Calculated properties

Formula & Symmetry & System & Method & Result & measured \\
\hline
orthorhombic PbCdO2 & Pnma, No. 62 & 8 GPa & HSE06 & theoretical min. direct gap 2.241 eV & - \\
wurtzite MgSe & - & biaxially strained by +2.4% in the (10-10) plane, cell otherwise fixed & LDA & theoretical min. direct gap 2.201 eV & unstrained MgSe (zinc blende, F-43m): band gap = 4.05 eV (300 K) \\
orthorhombic Na2ZnBr4 & Cmmm, No. 65 & under biaxial strain of -1% in the (001) plane & HSEsol & theoretical min. direct gap 4.410 eV & - \\
ZrPtS4 & P2/m & - & PBE0@PBE & theoretical min. direct gap 2.486 eV & - \\
SrTiF6 & R-3m & - & HISS & theoretical min. direct gap 7.710 eV & - \\
orthorhombic Ba2PbF6 & Immm, No. 71 & under biaxial strain of +0.8% in the (010) plane & optB88-vdW & theoretical min. direct gap 5.234 eV & - \\
tetragonal K2GeCl6 & I4/m, No. 87 & [100]–[001] shear strain: +1.5% & HSE06 & theoretical min. direct gap 3.340 eV & - \\
tetragonal AgAlSe2 & P-4m2, No. 115 & - & B1WC & theoretical min. direct gap 1.747 eV & AgAlSe2 (I-42d): band gap = 2.55 eV \\
Te2As2S & - & ultrathin sheet, bilayer, 180° twist, Te on top of S & HSE06+D3 & theoretical min. direct gap 1.317 eV; binding energy per unit area between the two layers 0.251 J m⁻² & - \\
monoclinic GeSSe & P2, No. 3 & - & HSE06+D3(BJ) & theoretical min. direct gap 0.965 eV & - \\
rhombohedral Rb2KAu3Bi2 & R-3m, No. 166 & 3 GPa & HSE06 & theoretical min. direct gap 1.444 eV & - \\
tetragonal Cd2Hg2ZnSe5 & I-4m2, No. 119 & - & HSE06 & theoretical min. direct gap 0.784 eV & - \\